Crystal	Symmetry	Case	Theory	Remark	Result	measured
As2CrCs2Na	No. 72	-	HSE	-	calculated energy gap for one spin direction 2.26 eV	-
AlAuGa2Sr	No. 44	-	r²SCAN	-	DOS at the Fermi level 0.32 per eV per atom	-
RbTlAg2Te2	Pnnm	P2/m order with 75% unlike pairs	HSE	doubtful: a label or description may not fit the structure that was computed	calculated E_gap 1.3 eV	-
β-Al0.25In0.25Ga1.5O3/β-(Al0.75In0.25)2O3 heterostructure, strained to β-Al0.5Ga1.5O3 (−201)	-	-	a dielectric-dependent hybrid + spin-orbit coupling	-	conduction-band edge of β-(Al0.75In0.25)2O3 above that of β-Al0.25In0.25Ga1.5O3 0.852 eV; calculated bandgap of β-Al0.25In0.25Ga1.5O3 5.12 eV; calculated bandgap of β-(Al0.75In0.25)2O3 6.10 eV	-
CoGa3Ge2Hf3	No. 189	-	r²SCAN	-	free-carrier plasma frequency 3.14 eV; rms Fermi velocity ⟨v_F²⟩^(1/2) 4.01 ×10⁵ m/s; product of resistivity and mean free path 21.6 ×10⁻¹⁶ Ω m²; min. plasma freq. 2.97 eV; ωp,max 3.22 eV; resistivity–mean free path product along the best axis 21.1 ×10⁻¹⁶ Ω m²	-
alpha-hexaboron monoxide	-	-	PET-MAD-S 1.6 (machine-learned potential)	-	cell volume per atom 7 Å^3/atom	volume = 7.34 Å³/atom (diffraction)
Cu2GeSnY2	No. 156	-	r²SCAN	-	DOS at the Fermi level (SOC included) 0.12 per eV per atom	-
Hg2P2Se6	No. 15	H interstitial, Δμ at the growth limit of lowest defect ΔHf	r2SCAN+rVV10 with HSE06 band edges	-	midgap formation energy 1.16 eV	-
KGdTeSe	R3m	-	r2SCAN+rVV10	-	magnetic moment 0.0 μ_B/atom	-
CaO6PdY2	No. 14	-	r²SCAN	-	E_hull 62 meV/atom; atomization energy per atom 5.88 eV/atom; ρ_calc 5.56 g/cc	-
AsLaSSr	No. 216	-	r²SCAN	-	cell volume per atom 29 Å^3/atom	-
rutile GeO2	P42/mnm	-	GGA-PBEsol	-	absorption edge at α = 10 μm⁻¹ 4.196 eV; reflectivity at 589 nm 14.11 %; refractive index n (λ = 589 nm) 2.204; k at 589 nm 0.006; refractive index n (λ = 193 nm) 2.334; k at 193 nm 0.521	refractive index = 2.05 (tetragonal, rutile)
CrNi9Zr2	No. 123	-	r²SCAN	-	zirconium electric field gradient (Vzz) -0.01 ×10²¹ V/m²; chromium electric field gradient (Vzz) -0.09 ×10²¹ V/m²; quadrupole asymmetry parameter for chromium 0.00; magnitude of the Cr quadrupole coupling constant 0.333 MHz; highest-frequency Cr NQR line 0.167 MHz	-
GaRh3	No. 139	-	GGA-PBEsol	-	formation energy from the elements -0.3 eV/atom	-
Ba5In2Mg	No. 140	-	r²SCAN	-	magnesium electric field gradient (Vzz) -0.34 ×10²¹ V/m²; quadrupole asymmetry parameter for magnesium 0.32; magnitude of the Mg quadrupole coupling constant 1.65 MHz; highest-frequency Mg NQR line 0.485 MHz; indium electric field gradient (Vzz) 10.1 ×10²¹ V/m²; quadrupole asymmetry parameter for indium 0.62	-
cubic Ge (111) covered by orthorhombic BaCu2S2 (101)	-	-	r2SCAN+rVV10 with HSE06 band edges	-	valence-band edge of BaCu2S2 above that of Ge -1.02 eV; conduction-band edge of BaCu2S2 above that of Ge 0.34 eV	-
tetragonal Hf3Te2 (001) deposited on cubic PbSe (110)	-	-	r2SCAN+rVV10	-	minimum interfacial distance 3.47 Å	-
Cs4La4Bi4SeS	Cmmm	-	HSE	doubtful: it includes the strain energy of another functional's geometry	E_mix (ref. Cs2La2Bi2S and Cs2La2Bi2Se, both I4/mmm) -0.457 meV/atom	-
Ge2SiSn	No. 122	-	r²SCAN	-	total (electronic + ionic) dielectric constant 16	-
Sb2Te5	C2/m	-	r2SCAN + spin-orbit coupling	The undoped crystal's own electrons and holes change the coefficient by 10 μV/K or more up to 10¹⁹ per cm³ at 600 K and up to 10¹⁹ at 900 K, and the second set's often at heavier doping and lower temperature too. Those values, of which some even have their sign reversed, hang on the gap, and on giving electrons and holes the same relaxation time. r2SCAN usually makes a gap too narrow. HSE06 gives these bands a gap of 0.49 eV	undoped Seebeck coefficient along the third-best conducting direction at 300 K -174 μV/K; undoped Seebeck coefficient along the third-best conducting direction at 600 K -162 μV/K; undoped Seebeck coefficient along the third-best conducting direction at 900 K -183 μV/K	-
Ca2LaMn3O9	No. 62	-	r2SCAN+U	-	Bader partial charge averaged over Ca sites 1.61 e; Bader partial charge averaged over La sites 2.16 e; Bader partial charge averaged over Mn sites 1.94 e; Bader partial charge averaged over O sites -1.24 e	-
P63/mmc Cr2AlC(10-10) on Imma Zn2SnO4(100) [spinel (110)]	-	-	r2SCAN+rVV10 with HSE06 band edges	this method failed a lab check: a barrier's change between two metals on one substrate	Schottky barrier Φn 0.21 eV; Schottky barrier Φp 2.61 eV	-
Pd2Pt4Cu	C2/m	-	r²SCAN	-	σ_abs/V for a small spherical nanoparticle in water at λ = 400–700 nm 12 μm²/μm³; σ_abs/V for a small spherical nanoparticle in water at λ = 700–1350 nm 2.2 μm²/μm³	-
C24H12Br2F8N6O2	P-1	-	r2SCAN+rVV10	-	magnitude of the Br quadrupole coupling constant 635 MHz; highest-frequency Br NQR line 318 MHz	-